| formula | space group | system | theory | remark | result | experiment |
|---|---|---|---|---|---|---|
| Ca<sub>4</sub>IrO<sub>6</sub> | R-3c | - | DFT-r2SCAN | - | mean atomic volume V<sub>at</sub> (T = 300 K) 12.92 Å³ per atom; crystal density (300 K) 5.24 g/cm³; static bulk modulus B<sub>0</sub> 120 GPa; bulk modulus K at T = 0 K 116 GPa; bulk modulus K at room temperature 113 GPa; Cp at room temperature 234 J/(mol K) | volume 12.59 Å³/atom (293 K, diffraction) |
| TlAm<sub>2</sub>I<sub>6</sub> | P-31m | - | r²SCAN+rVV10 | - | hull distance 18 meV atom⁻¹; energy of cohesion 3.14 eV/atom; total DOS at the Fermi energy 0.60 per eV per atom; γ<sub>band</sub> 12.69 mJ/(mol K²); mass density 5.88 g/cm³; ΔH<sub>f</sub> (incl. SOC) -1.290 eV/atom | - |
| Ag<sub>3</sub>Au<sub>4</sub>Sn | I4/mmm | - | DFT-r2SCAN | - | hull distance 48 meV atom⁻¹; energy of cohesion 3.24 eV/atom; total DOS at the Fermi energy 0.25 per eV per atom; γ<sub>band</sub> 4.72 mJ/(mol K²); mass density 14.08 g/cm³; ΔH<sub>f</sub> (incl. SOC) -0.036 eV/atom | - |
| Zr<sub>3</sub>Ir<sub>4</sub>Ge<sub>2</sub>Si<sub>2</sub> | Immm | - | DFT-r2SCAN | - | hull distance 20 meV atom⁻¹; energy of cohesion 6.68 eV/atom; total DOS at the Fermi energy 0.54 per eV per atom; γ<sub>band</sub> 14.0 mJ/(mol K²); mass density 11.61 g/cm³; ΔH<sub>f</sub> (incl. SOC) -0.968 eV/atom | - |
| rock-salt NbN | - | - | PBEsol+DMFT | - | electronic specific heat coefficient 2.416 mJ/(mol K²) | NbN (phase not stated): Sommerfeld coefficient 2.6 mJ/(mol K²) (low-temperature specific heat) |
| Pd<sub>6</sub>Pt<sub>2</sub>Bi | C2/m | - | DFT-r2SCAN | - | hull distance 45 meV atom⁻¹; energy of cohesion 4.35 eV/atom; total DOS at the Fermi energy 0.97 per eV per atom; γ<sub>band</sub> 20.70 mJ/(mol K²); mass density 14.32 g/cm³; ΔH<sub>f</sub> (incl. SOC) -0.062 eV/atom | - |
| ErFe6Sn6 | Cmcm, #63 | - | DFT-r2SCAN | - | hull distance 62 meV atom⁻¹; total DOS at the Fermi energy 0.39 per eV per atom; γ<sub>band</sub> 12.0 mJ/(mol K²); mass density 8.92 g/cm³; total magnetization excluding 4f moments 0.00 μB per formula unit | - |
| LaAu<sub>5</sub>Si<sub>2</sub> | Immm | - | DFT-r2SCAN | - | hull distance 34 meV atom⁻¹; energy of cohesion 4.23 eV/atom; total DOS at the Fermi energy 0.31 per eV per atom; γ<sub>band</sub> 5.92 mJ/(mol K²); mass density 12.63 g/cm³; ΔH<sub>f</sub> (incl. SOC) -0.450 eV/atom | - |
| Co<sub>2</sub>Ni<sub>3</sub>Cu | P4/mmm | - | PBEsol+DMFT | - | electronic specific heat coefficient 116.10 mJ/(mol K²) | - |
| MoPt6Zn | P4/mmm | - | DFT-r2SCAN | - | hull distance 0.0 meV atom⁻¹; energy of cohesion 5.51 eV/atom; total DOS at the Fermi energy 0.51 per eV per atom; γ<sub>band</sub> 9.60 mJ/(mol K²); mass density 18.42 g/cm³; ΔH<sub>f</sub> (incl. SOC) -0.344 eV/atom | - |
| Li<sub>3</sub>BN<sub>2</sub> | P2<sub>1</sub>/c | - | DFT-r2SCAN | - | constant-volume heat capacity at 50 K 6.0 J/(mol K); constant-volume heat capacity at 100 K 28.2 J/(mol K); constant-volume heat capacity at 200 K 74.4 J/(mol K); constant-volume heat capacity at 298 K 100.2 J/(mol K); constant-volume heat capacity at 600 K 129.6 J/(mol K); constant-volume heat capacity at 1000 K 141.0 J/(mol K) | - |
| La<sub>2</sub>Rh<sub>3</sub>Au | R-3m | - | PBEsol+DMFT | - | electronic specific heat coefficient 12.270 mJ/(mol K²) | - |
| MoV<sub>2</sub> | Fd-3m | - | PET-OMAD-S (machine-learned potential) | - | lowest q = 0 optical phonon frequency ν<sub>opt</sub> (minus sign if imaginary) 169.5 cm-1; average linear CTE at room temperature 7.318 ×10⁻⁶ K⁻¹; heat-capacity-weighted average of the mode Grüneisen parameters at room temperature 1.705; C<sub>p</sub> at room temperature 68.94 J/(mol K); entropy at 298.15 K 82.68 J/(mol K) | - |
| Na2Fe(SO4)F3 | P21/m | - | r²SCAN+U | - | constant-volume heat capacity at 50 K 46 J/(mol K); constant-volume heat capacity at 100 K 104 J/(mol K); constant-volume heat capacity at 200 K 173 J/(mol K); constant-volume heat capacity at 298 K 207 J/(mol K); constant-volume heat capacity at 600 K 249 J/(mol K); constant-volume heat capacity at 1000 K 264 J/(mol K) | - |
| MoNOF<sub>7</sub> | P1 | - | r²SCAN+rVV10, harmonic | - | upper edge divided by lower edge of the lowest-frequency gap in the r2SCAN phonon spectrum (set to 1 without a gap) 1.05; DFT-r2SCAN zero point energy 69.1 meV atom⁻¹; r2SCAN vibrational entropy at 298 K 245 J/(mol K) | - |
| LuCu<sub>2</sub>O<sub>4</sub> | I4<sub>1</sub>/a | - | PBEsol+DMFT | - | electronic specific heat coefficient 20.993 mJ/(mol K²) | - |
| La<sub>2</sub>CoPt<sub>3</sub>Ge<sub>4</sub> | P-4m2 | - | DFT-r2SCAN | - | hull distance 1 meV atom⁻¹; energy of cohesion 5.44 eV/atom; total DOS at the Fermi energy 0.45 per eV per atom; γ<sub>band</sub> 10.5 mJ/(mol K²); mass density 10.56 g/cm³; ΔH<sub>f</sub> (incl. SOC) -0.917 eV/atom | - |
| amorphous Si41Al38Ca21 oxynitride with 50% N | - | - | r²SCAN+rVV10 | a learned potential made the glass | lattice vibrational entropy at room temperature 1.62 k_B per atom; zero point energy E<sub>ZP</sub> 94.0 meV atom⁻¹ | - |
| YScAu2Ga2 | P-3m1 | - | DFT-r2SCAN | - | hull distance 6 meV atom⁻¹; energy of cohesion 4.30 eV/atom; total DOS at the Fermi energy 0.33 per eV per atom; γ<sub>band</sub> 4.74 mJ/(mol K²); mass density 9.45 g/cm³; ΔH<sub>f</sub> (incl. SOC) -0.887 eV/atom | - |
| Ti<sub>2</sub>WZn | Fm-3m | - | DFT-r2SCAN | - | hull distance 78 meV atom⁻¹; energy of cohesion 4.79 eV/atom; total DOS at the Fermi energy 0.94 per eV per atom; γ<sub>band</sub> 8.84 mJ/(mol K²); mass density 9.21 g/cm³; ΔH<sub>f</sub> (incl. SOC) -0.070 eV/atom | - |
| Y<sub>2</sub>VAsO<sub>8</sub> | I-4m2 | - | DFT-PBEsol | - | direction-averaged optical dielectric constant 3.970; average linear CTE at room temperature 3.942 ×10⁻⁶ K⁻¹; heat-capacity-weighted average of the mode Grüneisen parameters at room temperature 0.677; C<sub>p</sub> at room temperature 223.4 J/(mol K); entropy at 298.15 K 230.2 J/(mol K); n<sub>avg</sub> (long-wavelength limit, mean over directions) 1.992 | - |
| YMgPd<sub>5</sub>As<sub>2</sub> | P4/mmm | - | DFT-r2SCAN | - | hull distance 56 meV atom⁻¹; energy of cohesion 4.32 eV/atom; total DOS at the Fermi energy 0.26 per eV per atom; γ<sub>band</sub> 5.40 mJ/(mol K²); mass density 8.67 g/cm³ | - |
| Zr4Rh3Pt | Pm | - | DFT-r2SCAN | - | hull distance 10 meV atom⁻¹; energy of cohesion 6.54 eV/atom; total DOS at the Fermi energy 0.75 per eV per atom; γ<sub>band</sub> 14.08 mJ/(mol K²); mass density 9.83 g/cm³; ΔH<sub>f</sub> (incl. SOC) -0.942 eV/atom | - |
| MgRhZn(001) slab | I4/mmm | 6.8-Å-thick slab | PBEsol+DMFT | - | electronic specific heat coefficient 2.430 mJ/(mol K²) | - |
| Ta<sub>2</sub>PdTe<sub>7</sub> | C2/m | - | r²SCAN+rVV10 | - | hull distance 4 meV atom⁻¹; energy of cohesion 4.24 eV/atom; total DOS at the Fermi energy 0.13 per eV per atom; γ<sub>band</sub> 3.2 mJ/(mol K²); mass density 8.17 g/cm³; ΔH<sub>f</sub> (incl. SOC) -0.371 eV/atom | - |
| Y2PtAl6Si4 | R-3m | - | DFT-r2SCAN | - | hull distance 0.0 meV atom⁻¹; energy of cohesion 4.74 eV/atom; total DOS at the Fermi energy 0.21 per eV per atom; γ<sub>band</sub> 6.5 mJ/(mol K²); mass density 4.25 g/cm³; ΔH<sub>f</sub> (incl. SOC) -0.579 eV/atom | - |
| IrBiSb | P2<sub>1</sub>/c | - | DFT-r2SCAN | - | hull distance 73 meV atom⁻¹; energy of cohesion 4.17 eV/atom; total DOS at the Fermi energy 0.14 per eV per atom; γ<sub>band</sub> 0.99 mJ/(mol K²); mass density 12.02 g/cm³; ΔH<sub>f</sub> (incl. SOC) -0.144 eV/atom | - |
| Ba<sub>3</sub>Nb<sub>2</sub>O<sub>7</sub> | I4/mmm | - | DFT-r2SCAN | - | vib. entropy (50 K) 24 J/(mol K); vib. entropy (100 K) 82 J/(mol K); vib. entropy (200 K) 196 J/(mol K); vib. entropy (298 K) 288 J/(mol K); vib. entropy (600 K) 478 J/(mol K); vib. entropy (1000 K) 625 J/(mol K) | - |
| TiMoSe<sub>2</sub>Te<sub>2</sub> | P3m1 | - | PBEsol+DMFT | - | electronic specific heat coefficient 4.464 mJ/(mol K²) | - |
| ScFeRh<sub>4</sub>Ga<sub>2</sub> | P4/mmm | - | DFT-r2SCAN | - | hull distance 0.0 meV atom⁻¹; energy of cohesion 5.31 eV/atom; total DOS at the Fermi energy 0.20 per eV per atom; γ<sub>band</sub> 3.84 mJ/(mol K²); mass density 9.62 g/cm³ | - |
| PtAg2 | P-3m1 | - | DFT-r2SCAN | - | hull distance 0.0 meV atom⁻¹; energy of cohesion 3.86 eV/atom; total DOS at the Fermi energy 0.35 per eV per atom; γ<sub>band</sub> 2.46 mJ/(mol K²); mass density 13.94 g/cm³; ΔH<sub>f</sub> (incl. SOC) -0.046 eV/atom | - |
| Hf<sub>3</sub>Ti<sub>3</sub>CuTe<sub>2</sub> | P-62m | - | PBEsol+DMFT | - | electronic specific heat coefficient 14.049 mJ/(mol K²) | - |